r2SCAN+rVV10 gives BiI3 in P-31m, trigonal a shear modulus G of 6.4 GPa, a modulus of elasticity of 16.2 GPa, a transverse contraction ratio of 0.27, a density of 5.69 g cm⁻³, a B of 11.3 GPa and a universal anisotropy index (5G_V/G_R + K_V/K_R − 6) of 1.2. Experimentally, BiI3 (R-3) has a density of 5.64 g/cm³ (293 K). Experimentally, BiI3 (trigonal layered R-3) has a bulk modulus of 14 GPa (synchrotron XRD in diamond anvil cell).

r2SCAN+rVV10 gives MgSnSb2 in I-42d a shear modulus G of 18 GPa and a modulus of elasticity of 47 GPa.